{"formula": "TeP₂", "sg": "P3̄m1, trigonal", "case": "1 GPa", "xc": "r²SCAN+D3(BJ)", "lattice constant a [Å]": 3.670, "lattice constant c [Å]": 15.81, "density [g/cm³]": 5.121, "mean distance to the nearest neighbour [Å]": 2.548, "mean distance from the P site to its first shell of neighbours [Å]": 2.553}
{"formula": "ZnB₁₂O₁₄(OH)₁₀", "sg": "P2₁/c, monoclinic", "xc": "PBE", "lattice constant a [Å]": 11.727, "lattice constant b [Å]": 8.690, "lattice constant c [Å]": 8.792, "cell angle β [degrees]": 101.91}
{"formula": "Mg2CuGaS4", "sg": "I-42m", "case": "As substituting for S, 1 in 16", "xc": "r2SCAN", "lattice constant a [Å]": 5.503, "lattice constant c [Å]": 11.02, "mean distance from the doped site to its 4 nearest neighbours [Å]": 2.461, "change in volume per atom [%]": 1.220}
{"formula": "ZrAl3-type Pd₃In", "sg": "I4/mmm, tetragonal", "case": "-0.5% (001) biaxial strain", "xc": "r2SCAN", "lattice constant a [Å]": 4.069, "lattice constant c [Å]": 15.48, "density [g/cm³]": 11.26, "mean distance to the nearest neighbour [Å]": 2.800, "shortest distance from Pd to its first shell of neighbours [Å]": 2.795, "longest distance from Pd to its first shell of neighbours [Å]": 2.877}
{"formula": "intermetallic Zr₃Ti₂Zn", "sg": "P4/mmm, tetragonal", "xc": "r2SCAN", "lattice constant a [Å]": 3.116, "lattice constant c [Å]": 12.24, "density [g/cm³]": 6.075, "mean distance to the nearest neighbour [Å]": 2.983}
{"formula": "aluminum selenide Al₂Se₃", "sg": "Cm, monoclinic", "xc": "r²SCAN+D3(BJ)", "lattice constant a [Å]": 6.486, "lattice constant b [Å]": 3.746, "lattice constant c [Å]": 9.402, "density [g/cm³]": 4.230, "mean distance to the nearest neighbour [Å]": 2.408, "mean distance from Se to its nearest neighbour [Å]": 2.410, "experiment": "Al2Se3 (defect wurtzite, P63mc): density 3.91 g/cm³"}
{"formula": "Sn₂BiSbSe₂S₃", "sg": "Cm, monoclinic", "xc": "PBEsol", "lattice constant a [Å]": 12.81, "lattice constant b [Å]": 5.741, "lattice constant c [Å]": 9.048, "density [g/cm³]": 5.787, "mean distance to the nearest neighbour [Å]": 2.701, "β of the conventional cell [°]": 134.8}
{"formula": "cadmium telluride CdTe", "sg": "Pnma, orthorhombic", "xc": "PBEsol", "lattice constant a [Å]": 7.090, "lattice constant b [Å]": 4.746, "lattice constant c [Å]": 7.699, "density [g/cm³]": 6.153, "mean distance to the nearest neighbour [Å]": 2.802, "experiment": "CdTe (F-43m): density 5.9 g/cm³ (298 K)"}
{"formula": "ordered Mg₀.₅Cd₀.₅S", "sg": "R3m, rhombohedral", "case": "+0.5% strain applied along the [0001] axis", "xc": "r2SCAN", "lattice constant a [Å]": 4.074, "lattice constant c [Å]": 20.07, "density [g/cm³]": 3.469, "mean distance to the nearest neighbour [Å]": 2.474, "shortest distance from Mg to its first shell of neighbours [Å]": 2.446, "longest distance from Mg to its first shell of neighbours [Å]": 2.470}
{"formula": "GaSeS", "sg": "P1, triclinic", "case": "As incorporated on the Se sublattice (As_Se) (3-fold site), 8.33% As doping", "xc": "PBEsol", "lattice constant a [Å]": 3.717, "lattice constant b [Å]": 5.770, "lattice constant c [Å]": 6.936, "mean distance from the doped site to its 3 nearest neighbours [Å]": 2.419, "change in volume per atom [%]": 1.573}
{"formula": "rutile CoF₂", "xc": "PBE+D3", "remark": "D3 may have made this false", "lattice constant a [Å]": 4.701, "lattice constant c [Å]": 3.205, "experiment": "a = 4.69, c = 3.19 Å (rutile)"}
{"formula": "AlPS4", "sg": "I-4", "case": "-2% biaxial strain in the (001) plane", "xc": "r2SCAN", "lattice constant a [Å]": 5.478, "lattice constant c [Å]": 8.905, "density [g/cm³]": 2.314, "mean distance to the nearest neighbour [Å]": 2.084, "shortest distance from P to its first shell of neighbours [Å]": 2.047, "longest distance from P to its first shell of neighbours [Å]": 2.047}
{"formula": "Mn3B4", "sg": "Immm", "xc": "AM05", "lattice constant a [Å]": 2.930, "lattice constant b [Å]": 2.917, "lattice constant c [Å]": 12.556, "experiment": "a = 2.96, b = 3.032, c = 12.86 Å (diffraction, on the paper's own axes)"}
{"formula": "BiAlO₂S", "sg": "P4mm, tetragonal", "xc": "HSE06", "lattice constant a [Å]": 3.703, "lattice constant c [Å]": 5.551, "density [g/cm³]": 6.547, "mean distance to the nearest neighbour [Å]": 2.079}
{"formula": "sodalite-type Mg₄P₆N₁₂S", "case": "Ag incorporated on the Mg sublattice (Ag_Mg), 25% Ag doping", "xc": "r2SCAN", "lattice constant a [Å]": 8.326, "mean distance from the doped site to its 3 nearest neighbours [Å]": 2.279, "change in volume per atom [%]": 1.474}
{"formula": "Pd5Sn", "sg": "R32", "xc": "r2SCAN", "lattice constant a [Å]": 4.839, "lattice constant c [Å]": 13.88, "density [g/cm³]": 11.52, "mean distance to the nearest neighbour [Å]": 2.791}